{"formula": "MgO (fcc, Fm-3m, 8 atoms per cell, 298 K)", "source": "experimental", "volume of the unit cell [Å³]": 75}
{"formula": "Pt5InAs (tetragonal, P4/mmm, Z = 1)", "source": "experimental", "volume of the unit cell [Å³]": 113}
{"formula": "NaNO3 (nitratite, R-3c, hexagonal axes, Z = 6)", "source": "experimental", "volume of the unit cell [Å³]": 375}
{"formula": "SbNCa3 (cubic antiperovskite, Pm-3m, 5 atoms per cell)", "source": "experimental", "volume of the unit cell [Å³]": 114}
{"formula": "Sn (α (grey, cubic), Fd-3m, 8 atoms per cell)", "source": "experimental", "volume of the unit cell [Å³]": 273}
{"formula": "Cu3VS4 (cubic, P-43m, Z = 1, P-43m cell)", "source": "experimental", "volume of the unit cell [Å³]": 155}
{"formula": "Ce2O3 (D5_2 type, P-3m1, Z = 1)", "source": "experimental", "volume of the unit cell [Å³]": 80}
{"formula": "Co2TiO4 (Fd-3m, Z = 8)", "source": "experimental", "volume of the unit cell [Å³]": 603}
{"formula": "Cs2CdSn3Se8 (P212121, 56 atoms per cell, 293 K, diffraction)", "source": "experimental", "volume of the unit cell [Å³]": 1870}
{"formula": "Li3Sb (Fm-3m, 16 atoms per cell, diffraction)", "source": "experimental", "volume of the unit cell [Å³]": 284}
{"formula": "SrMoO3 (perovskite, Pm-3m, 5 atoms per cell)", "source": "experimental", "volume of the unit cell [Å³]": 63}
{"formula": "Sr3B6O11F2 (P21, 44 atoms per cell, 293 K, diffraction)", "source": "experimental", "volume of the unit cell [Å³]": 488}